Simulation summary

- CaCuAs (space group P63/mmc): HSE06 calculated bandgap 0.52 eV
- ordered Al0.5In1.5O3 (space group R3), +1.6% biaxial strain parallel to (0001): PBEsol calculated bandgap 1.35 eV
- rhombohedral barium titanate, -3% strain applied along the [0001] axis: GW (G0W0 from PBE) calculated bandgap 3.45 eV [measured: unstrained BaTiO3 (tetragonal, P4mm): band gap = 3.3 eV]
- K3Ba (space group Fm-3m): optB88-vdW calculated bandgap 0.00 eV
- rock-salt SrSe (space group Fm-3m), -2.4% uniaxial strain along [110], other dimensions held: PBE0@PBE calculated bandgap 3.64 eV [measured: unstrained SrSe (NaCl type, Fm-3m): band gap = 3.81 eV (single crystal, 2 K, indirect, X conduction band to Γ valence band)]
- GeWO4 (space group P2/c): r²SCAN+D4 calculated bandgap 2.33 eV
- indium sulfide (space group I4_1md): HSE06 calculated bandgap 2.88 eV [measured: In2S3 (I41/amd): band gap = 2.12 eV (powder, optical characterisation)]
- CaZrTeO6 (space group P312): r2SCAN calculated bandgap 3.44 eV
- hafnium diphosphide (space group P6/mmm): r2SCAN calculated bandgap 0.00 eV
- LiTlO2 (space group I4_1/amd): r2SCAN calculated bandgap 0.64 eV
- copper(II) chromate (space group Cmcm): r2SCAN calculated bandgap 0.70 eV
- GeSi5P4 (space group Imm2): r2SCAN calculated bandgap 0.98 eV